r2SCAN+rVV10 with HSE06 band edges predicts that titanium incorporated on the aluminum sublattice (TiAl) in DyAl₃Cl₁₂ (P3₁12, #151) (Wyckoff 6c, x = 0.03, y = 0.44, z = 0.27) has a zero phonon line (electron capture at charge +1) of 3.19 eV, a relaxation energy (electron capture at charge +1) of 0.69 eV, a mean phonon energy (electron capture at charge +1) of 34 meV, a lower bound on the Huang Rhys factor (electron capture at charge +1) of 20.4, a classical barrier to nonradiative capture (electron capture at charge +1) of 2.26 eV and an emission peak if radiative (electron capture at charge +1) of 2.50 eV.
r²SCAN gives Fe₃Ni₄Zn (Pmmm, #47) a density of 8.55 g/cm³.
r2SCANh, of the electrons alone, at long wavelengths predicts that Ga2GeSi2As2Se2 (P21) has a refractive index of 3.123 and a birefringence of 0.061.
r2SCAN+rVV10 predicts that (NH4)2Mg3(HPO4)4·8H2O (P-1) has an elastic constant (C24) of -8.2 GPa, an elastic constant (C25) of -1.6 GPa, an elastic constant (C26) of -6.7 GPa, an elastic constant (C34) of 6.4 GPa, an elastic constant (C35) of -7.0 GPa and an elastic constant (C36) of -4.7 GPa.
G0W0 with the Bethe-Salpeter equation (from r2SCAN) predicts that Be2SiO4 (I-42d) has a calculated optical gap by G0W0 and the Bethe-Salpeter equation of 8.89 eV, an energy of the lowest direct exciton by G0W0 and the Bethe-Salpeter equation of 8.96 eV and a calculated binding energy of the exciton that the optical gap counts of 0.71 eV. Experiment gives Be2SiO4 (R-3) a band gap of 8.5 eV (single crystal, 300 K, estimate from VUV reflection and luminescence excitation spectra).
r²SCAN gives HoMoO4F (P21/c) (at 600 K) a frequency below which heat is carried in 100 nm grains (50%) of 55 cm-1 and a frequency below which heat is carried in 100 nm grains (90%) of 774 cm-1.
r2SCAN+rVV10 predicts that TlNpBr6 (R-3) has a mean electron mass of 2.50 electron masses.
r²SCAN predicts that TiFe₆Ga₆ (Immm, #71) has a volume of 13.7 Å³ per atom.
r2SCAN+rVV10 predicts that WSeS (Pm) has a lattice thermal conductivity along a at 300 K by the Boltzmann equation in r2SCAN of 63.25 W/(m K), a lattice thermal conductivity along b at 300 K by the Boltzmann equation in r2SCAN of 81.17 W/(m K), a lattice thermal conductivity along c at 300 K by the Boltzmann equation in r2SCAN of 1.43 W/(m K), a free path beyond which half of the heat is carried at 300 K by the Boltzmann equation in r2SCAN of 185.2 nm, a mean lattice thermal conductivity with one isotope of each element at 300 K by the Boltzmann equation in r2SCAN of 51.74 W/(m K) and a share of the heat-carrying phonons' scattering that is by four-phonon collisions at 300 K by the Boltzmann equation in r2SCAN of 2.0 %.
r²SCAN predicts that monoclinic NiCo₂Se₄ has a states at the Fermi level of 0.33 per eV per atom.
r²SCAN gives Nb₄Fe₄Ge₃Si₄ (I4/mmm, #139) a bulk modulus of 181 GPa.
r²SCAN gives YTiS3 (P21/c) a states at the Fermi level of 0.040 per eV per atom.
r2SCAN+rVV10 predicts that Mg₂GeBr₆ (P3̄1m, #162) has a distance to the next valence band of 1.34 eV.
GGA-PBEsol gives CaGa2SiP3N (Cm) (remark: doubtful) a mean electronic relative permittivity of 11.60 and a long-wavelength refractive index (mean over directions) of 3.406.
r²SCAN predicts that Ti₅Co₈Rh₂In₅ (I4/mmm, #139) has a density of 8.64 g/cm³, an energy above competing phases of 4 meV/atom, a cohesive energy of 4.57 eV/atom and a states at Fermi level of 0.28 per eV per atom.
r²SCAN gives the SrCa₂Pd₂ (100) surface (P4/mbm, #127) (3.9 Å slab) (remark: doubtful) a density of states within about 0.2 eV of the Fermi level of 0.373 states/eV per atom.
r²SCAN gives Fr2TlGaF6 (Fm-3m) a calculated band gap of 5.46 eV.
r2SCAN+rVV10 gives rhombohedral Sr₂NBr (0001) deposited on tetragonal NbO₂ (101) a work of separation of 0.656 J/m², a shortest distance across of 2.71 Å and an interface dipole of 0.569 eV.
r²SCAN gives CaLa₂Ir₉ (R3̄m, #166) a calculated band gap with spin-orbit coupling of 0.00 eV.
r²SCAN predicts that the NaMg₄V₃O₁₂ (114) surface (I4̄2d, #122) (remark: may be polar) has a surface energy of 1.14 J/m².
vdW-DF-C09 predicts that MoCo₂Ni (P4/mmm, #123) has a calculated band gap of 0.00 eV.
r²SCAN gives IrPt₂Zn₈ (Immm, #71) a states at the Fermi level per eV per atom of its element (Ir 5d) of 0.52, a states at the Fermi level per eV per atom of its element (Pt 5d) of 0.19 and a states at the Fermi level per eV per atom of its element (Zn 3d) of 0.008.
r²SCAN gives TiGe (Immm, #71) a volume of 16.6 Å³ per atom.
r²SCAN gives MgZn4(Se2O4)(Se2O5)2(SeO3)2 (P1) an electron mass (at 19° from the normal to the bc plane) of 1.2 m_e, an electron mass (at 16° from [1−1−1]) of 4.4 m_e and an electron mass (at 16° from b) of 23 m_e.